compound; space group; functional; r2SCAN volume at 300 K including vibrational effects [Å^3/atom]; measured
Re4OsC; #25; r²SCAN, at 300 K with vibrations; 13.08; -
chrysoberyl (BeAl2O4); -; r²SCAN, at 300 K with vibrations; 8.23; volume = 8.12 Å³/atom (298 K, diffraction)